DFT results

We ran DFT-r2SCAN on orthorhombic Ga4 Se3 (Pnnm, #58) and found that its mean electron effective mass is 0.22 electron masses.
We ran DFT-PBEsol on tetragonal Ag2 Ni1 W3 (P4/mmm, #123) and found that its lowest optical phonon at the zone centre (negative if imaginary) is 62.84 cm⁻¹.
When orthorhombic Ag6 Ge1 Mg5 (Immm, #71) is calculated with DFT-r2SCAN, the plasma frequency is 5.94 eV, the rms Fermi velocity is 9.91 ×10⁵ m/s, the resistivity times mean free path is 14.5 ×10⁻¹⁶ Ω m², the lowest plasma frequency is 5.45 eV, the highest plasma frequency is 6.64 eV and the resistivity times mean free path along best axis is 12.1 ×10⁻¹⁶ Ω m².
We ran DFT-HSE06 on tetragonal Ge1 In2 S1 (I-42d, #122) and found that its calculated least direct gap is 0.59 eV, its density is 4.98 g/cm³ and its energy above competing phases is 37 meV/atom.
Experiment gives Sn1 Te1 (Fm-3m) a volume of 31.55 Å³/atom (diffraction). When hexagonal Sn1 Te1 (P63mc, #186) is calculated with HSEsol, the volume is 31.8 Å³ per atom.
When a-HfAlOxNy (Hf:Al = 89:11, O:N = 93:7) is calculated with r²SCAN+rVV10 (remark: a learned potential made the glass), the mean Born charge (Al) is 3.00 e, the mean Born charge (Hf) is 4.98 e, the mean Born charge (N) is -3.03 e and the mean Born charge (O) is -2.49 e.
We ran DFT-r2SCAN on hexagonal In1 La1 Zn1 (P63/mmc, #194) and found that its elastic constant (C11) is 86.9 GPa, its elastic constant (C12) is 60.7 GPa, its elastic constant (C13) is 25.7 GPa, its elastic constant (C33) is 122 GPa and its elastic constant (C44) is 28.1 GPa.
When rhombohedral As2 Ba1 Ni2 O8 (R-3, #148) is calculated with r²SCAN+U, the mean spins with what they induce (Ni) is 2 μB.
In the lab, Zn2Te3O8 (C2/c) shows a volume of 14.82 Å³/atom (diffraction). When zincospiroffite (Zn2Te3O8) is calculated with DFT-r2SCAN, the volume is 14.8 Å³ per atom.
We ran SCAN+rVV10 on tetragonal AgTaO3(101) (9.6 Å slab) and found that its surface electron affinity is 4.12 eV.
When monoclinic SnBr4·5H2O (C2/c, #15) is calculated with r²SCAN+rVV10, the formation energy is -1.02 eV per atom.
When NbC (Fm-3m) is measured, the mean surface energy is 2.35 J/m². When rock salt NbC(100) is calculated with DFT-r2SCAN, the surface energy is 1.54 J/m².
We ran DFT-r2SCAN on monoclinic Ag2 Ga4 La3 (C2/m, #12) and found that its resistivity times mean free path along worst axis is 35.7 ×10⁻¹⁶ Ω m².
When the (010) surface of Cs2SiSb2 (Ibam) is calculated with DFT-r2SCAN, the surface ionization energy is 2.46 eV.
When Hf on Ta's site in M'-YTaO4 (P2/c) is calculated with r²SCAN, against HSE06's band edges, the defect's acceptor level, above the valence-band top is 1.19 eV and the defect's deepest level, from the nearer band edge is 1.19 eV.
When MoS2 (P63/mmc) is measured, the formation enthalpy is -275.4 kJ/mol, or -0.9514 eV/atom (298 K). We ran rev-vdW-DF2 on rhombohedral MoS2 and found that its formation energy is -0.96 eV per atom.